First-principles data

Ba<sub>2</sub>PrOsO<sub>6</sub> (C2/m) was studied in r2SCAN (remark: 4f moments left out), where its maximum magnetic moment on an individual atom equals 1.36 μB, its magnetization equals 0.00 T and its energy change from FM to the most stable non-FM ordering equals -55 meV per magnetic atom. CuO (I41/acd) was studied in r2SCAN+U, where its maximum magnetic moment on an individual atom equals 0.64 μB, its magnetization equals 0.00 T and its energy change from FM to the most stable non-FM ordering equals -73 meV per magnetic atom. In experiments on CuO (C2/c), the ordered moment is 0.65 μB (for Cu). CaNi<sub>5</sub>Pt<sub>42</sub> (C2/m) was studied in r2SCAN (remark: the magnetic order is undecided), where its maximum magnetic moment on an individual atom equals 1.29 μB, its magnetization equals 0.00 T, its magnitude of the spin polarization at the Fermi level equals 0.00 % and its energy change from FM to the most stable non-FM ordering equals -2 meV per magnetic atom. Within r2SCAN, Ca<sub>3</sub>Sc (P-3) is found to have a maximum magnetic moment on an individual atom of 0.64 μB, a magnetization of 0.00 T, a magnitude of the spin polarization at the Fermi level of 0.00 % and an energy change from FM to the most stable non-FM ordering of -10 meV per magnetic atom. Ce2Ta3O8Se2 (Pnnm) was studied in r2SCAN (remark: the magnetic order is undecided), where its maximum magnetic moment on an individual atom equals 0.95 μB and its magnetization equals 0.00 T. Within r2SCAN, HfFe<sub>6</sub>Ge<sub>6</sub> (Immm) is found to have a maximum magnetic moment on an individual atom of 2.51 μB, a magnetization of 0.00 T, a magnitude of the spin polarization at the Fermi level of 0.00 % and an energy change from FM to the most stable non-FM ordering of -11 meV per magnetic atom. Experimentally, HfFe6Ge6 (P6/mmm) has an ordered moment of 1.9 μB (for Fe, at a low temperature, by neutron diffraction, on a powder). Within r2SCAN+U, BaV<sub>4</sub>O<sub>9</sub> (P2/c) is found to have a maximum magnetic moment on an individual atom of 0.78 μB, a magnetization of 0.00 T and an energy change from FM to the most stable non-FM ordering of -3 meV per magnetic atom. Within r2SCAN+U, Al<sub>3</sub>VO<sub>6</sub> (P-1) is found to have a maximum magnetic moment on an individual atom of 1.48 μB, a magnetization of 0.00 T and an energy change from FM to the most stable non-FM ordering of -18.8 meV per magnetic atom. La<sub>23</sub>GdO<sub>31</sub>Cl<sub>8</sub>F (Cm) was studied in r2SCAN (remark: the magnetic order is undecided), where its maximum magnetic moment on an individual atom equals 6.84 μB, its magnetization equals 0.07 T and its energy change from FM to the most stable non-FM ordering equals -1 meV per magnetic atom. Within r2SCAN, Ca<sub>3</sub>Fe<sub>3</sub>As<sub>5</sub>P (P-1) is found to have a maximum magnetic moment on an individual atom of 2.76 μB, a magnetization of 0.00 T, a magnitude of the spin polarization at the Fermi level of 0.00 % and an energy change from FM to the most stable non-FM ordering of -255 meV per magnetic atom. Tm<sub>2</sub>Mo<sub>2</sub>O<sub>7</sub> (Cmc2<sub>1</sub>) was studied in r2SCAN+U (remark: 4f moments left out), where its maximum magnetic moment on an individual atom equals 1.03 μB, its magnetization equals 0.00 T and its energy change from FM to the most stable non-FM ordering equals -39 meV per magnetic atom. Within r2SCAN+U+rVV10, HoCoFeCl<sub>7</sub> (C2) (remark: 4f moments left out; the magnetic order is undecided) is found to have a maximum magnetic moment on an individual atom of 3.60 μB, a magnetization of 0.00 T and an energy change from FM to the most stable non-FM ordering of 0.0 meV per magnetic atom.